Calculated properties

Within PBE0, Mg on Hf's site in monoclinic HfO2 (P21/c) (remark: the host may rearrange around Mg_Hf(+2); the host may rearrange around Mg_Hf(+1)) is found to have an E(+/2+) - E_VBM of 0.54 eV.
Conduction electrons in orthorhombic InNbB2O6 (No. 31) was studied in HSE06 + SOC, where its 600 K Seebeck coefficient when doped to 1e+18 carriers per cubic centimeter equals -600 μV K⁻¹, its 600 K Seebeck coefficient when doped to 1e+19 carriers per cubic centimeter equals -403 μV K⁻¹, its 600 K Seebeck coefficient when doped to 1e+20 carriers per cubic centimeter equals -223 μV K⁻¹ and its 600 K Seebeck coefficient when doped to 1e+21 carriers per cubic centimeter equals -112 μV K⁻¹.
orthorhombic Ba5P2OSe (No. 36) was studied in r2SCAN+rVV10, where its conduction-band effective mass equals 0.38 m_0.
cubic CrIrCoSn (No. 216) was studied in r2SCAN meta-GGA, where its net spin moment equals 1.01 μB per atom.
Within r2SCAN meta-GGA, tetragonal BaMg2CoGa (No. 123) (remark: metallic, and in good metals electrons carry most of the heat) is found to have a bulk-to-shear modulus ratio of 1.42, a compressional wave velocity of 4.44 km s⁻¹, a transverse sound velocity of 2.67 km s⁻¹, a mean sound velocity vm of 2.96 km s⁻¹, a Debye temperature TD of 306 K and a minimum lattice thermal conductivity of 0.66 W/m-K.
tetragonal Sc2Ni2In (No. 127) was studied in r2SCAN meta-GGA, where its temperature coefficient of resistance (TCR) at 300 K equals 0.36 % per K, its ρ(77 K) equals 4.8 μΩ-cm, its ρ_wire (8 nm, 300 K, best of three axes) equals 23 μΩ-cm, its current-weighted MFP at 300 K equals 6.3 nm, its Drude relaxation time at 300 K equals 14 fs and its Wiedemann–Franz estimate of κe at T = 300 K equals 24 W/m-K.
The (02-21) surface of rhombohedral BaGe7P12 (No. 148) (terminated by P over P, from the bulk band edges) was studied in r2SCAN meta-GGA, where its E_vac − E_CBM equals 3.82 eV.
hexagonal Y3FeAl3Sn2 (No. 189) was studied in r2SCAN + SOC, where its MAE per unit volume equals 0.039 MJ/m³ and its E_MCA equals 0.048 meV per magnetic atom.
Within HSE06 hybrid DFT, monoclinic Bi3Sb2Cl15 (No. 9) is found to have a calculated lowest direct bandgap of 3.67 eV and a calculated band-gap energy (incl. SOC) of 3.11 eV.
Within r2SCAN meta-GGA, tetragonal YTiCo (No. 129) (remark: metallic, and in good metals electrons carry most of the heat) is found to have a bulk-to-shear modulus ratio of 4.91, a compressional wave velocity of 4.54 km s⁻¹, a transverse sound velocity of 1.82 km s⁻¹, a mean sound velocity vm of 2.06 km s⁻¹, a Debye temperature TD of 230 K and a minimum lattice thermal conductivity of 0.64 W/m-K.
Within r2SCAN+rVV10, trigonal BaMg5Sb4 (No. 164) (temp. 300 K) is found to have a lattice thermal conductivity along the a axis of 1.2 W/m-K, a lattice thermal conductivity along [010] of 1.2 W/m-K and a c-axis lattice thermal conductivity of 1.4 W/m-K.
Oxygen-site carbon in monoclinic Sr2SiO4 (4e (0.35, 0.23, 0.82), under optimal growth conditions for forming this defect) was studied in r2SCAN with HSE06 band edges (remark: further charges may be stable), where its defect formation energy ΔHD,q (q = +4, EF = EV) equals -5.38 eV, its defect formation energy ΔHD,q (q = +3, EF = EV) equals -3.23 eV, its defect formation energy ΔHD,q (q = +2, EF = EV) equals -1.36 eV, its defect formation energy ΔHD,q (q = +1, EF = EV) equals 1.24 eV, its defect formation energy ΔHD,q (q = 0, EF = EV) equals 3.50 eV and its defect formation energy ΔHD,q (q = -1, EF = EV) equals 7.06 eV.
Within r2SCAN+rVV10, C20H14F2N2 (P21/c) is found to have a convex hull distance ΔE_hull of 282 meV per atom, a cohesive energy (E_coh) of 5.29 eV per atom and a ρ of 1.45 g/cc.
Within r2SCAN meta-GGA, trigonal Tl2Al2Sb2O7 (No. 164) is found to have a principal component of the electric field gradient at the thallium site of 3.24 ×10²¹ V/m², an EFG asymmetry parameter η at the Tl site of 0.00, a principal component of the electric field gradient at the aluminum site of -0.74 ×10²¹ V/m², an EFG asymmetry parameter η at the Al site of 0.00, a size of the Al NMR quadrupolar coupling CQ of 2.62 MHz and a highest nuclear quadrupole resonance frequency of aluminum of 0.785 MHz.
Within r2SCAN meta-GGA, a neutral hafnium-on-nickel antisite defect in tetragonal HfNi4Si2 (No. 136) (supercell size: 28 atoms) is found to have a mean outward NN displacement Δr around the defect of 0.109 Å and a largest displacement magnitude among host-lattice atoms of 0.261 Å.
Within GW (G₀W₀@r2SCAN), α-MoO3 is found to have a calculated Eg of 3.64 eV. When it is measured, the band gap is 3.0 eV (orthorhombic layered).
The (0 0 1) surface of orthorhombic CsTlZnSiTe4 (No. 43) was studied in r2SCAN meta-GGA, where its γ_surf equals 0.11 J m-2.
Within r2SCAN meta-GGA, tetragonal Ti2V2Pd (No. 139) is found to have a size of the V NMR quadrupolar coupling CQ of 4.60 MHz, a highest nuclear quadrupole resonance frequency of vanadium of 0.986 MHz, a principal component of the electric field gradient at the palladium site of -8.70 ×10²¹ V/m², an EFG asymmetry parameter η at the Pd site of 0.00, a size of the Pd NMR quadrupolar coupling CQ of 139 MHz and a highest nuclear quadrupole resonance frequency of palladium of 41.7 MHz.
monoclinic BaSrSiS4 (No. 11) was studied in HSE06 hybrid DFT, where its calculated Eg equals 3.96 eV.
Conduction electrons in monoclinic Ca2NbN3 (No. 15) was studied in HSE06 + SOC, where its 600 K Seebeck coefficient when doped to 1e+18 carriers per cubic centimeter equals -575 μV K⁻¹, its 600 K Seebeck coefficient when doped to 1e+19 carriers per cubic centimeter equals -377 μV K⁻¹, its 600 K Seebeck coefficient when doped to 1e+20 carriers per cubic centimeter equals -190 μV K⁻¹ and its 600 K Seebeck coefficient when doped to 1e+21 carriers per cubic centimeter equals -62 μV K⁻¹.
orthorhombic ordered Zn0.75Hg0.25S0.25Se0.5Te0.25 (No. 25) was studied in HSE06 hybrid DFT, where its calculated Eg equals 1.35 eV.
tetragonal Y2Ni2Ag (No. 127) was studied in r2SCAN meta-GGA, where its formation energy from the elements equals -0.34 eV per atom.
trigonal Li2UBr6 (No. 163) was studied in r2SCAN+rVV10, where its ρ equals 4.75 g/cc.
trigonal Sr3NiOs2O9 (No. 164) was studied in r2SCAN meta-GGA, where its site-averaged Ni spin moment (incl. induced contributions) equals 1.93 μB and its site-averaged Os spin moment (incl. induced contributions) equals 2.52 μB.
Within r2SCAN meta-GGA, monoclinic RbBS3 (No. 14) is found to have a u_rms(S) along a at 298 K of 0.143 Å, an rms vibrational amplitude of S in the b direction at 298 K of 0.138 Å and a root-mean-square displacement of sulfur along the c axis at 298 K of 0.122 Å.
Within r2SCAN+rVV10, monoclinic ordered Mn2In2Se2.5S2.5 (No. 8) is found to have a stiffness coefficient c46 of 0.6 GPa.
Within HSE06 hybrid DFT, rhombohedral K2MnSn3O8 (No. 160) is found to have a calculated lowest direct bandgap of 2.19 eV and a calculated band-gap energy (incl. SOC) of 2.19 eV.
amorphous Sn71W16Zn13 oxide was studied in r2SCAN+rVV10 (remark: a learned potential made the glass), where its site-averaged O Born charge equals -2.06 e, its site-averaged Sn Born charge equals 4.21 e, its site-averaged W Born charge equals 5.61 e and its site-averaged Zn Born charge equals 2.31 e.
LuV2 (P6/mmm) was studied in DFT (PBEsol), where its elastic stiffness coefficient c13 equals 86.24 GPa, its elastic stiffness coefficient c33 equals 144.5 GPa, its elastic stiffness coefficient c44 equals 31.55 GPa, its Hill-averaged Poisson ratio equals 0.354, its polycrystalline longitudinal sound velocity equals 4.280 km s⁻¹ and its polycrystalline transverse sound velocity equals 2.037 km s⁻¹.
Se substituting for As (site 2 of 3) in Ga3AlAs3Sb (R3m) (1 in 12) was studied in DFT-LDA, where its calculated occupied-unoccupied gap equals 0.000 eV.
Within r2SCAN + SOC, electrons in BaSiO3 (P212121) is found to have a 600 K Seebeck coefficient when doped to 1e+18 carriers per cubic centimeter of -479 μV K⁻¹, a 600 K Seebeck coefficient when doped to 1e+19 carriers per cubic centimeter of -284 μV K⁻¹ and a 600 K Seebeck coefficient when doped to 1e+20 carriers per cubic centimeter of -115 μV K⁻¹.
Within r2SCAN meta-GGA, orthorhombic Fe2Pd6Zn (No. 69) is found to have a net spin moment of 0.00 μB per atom.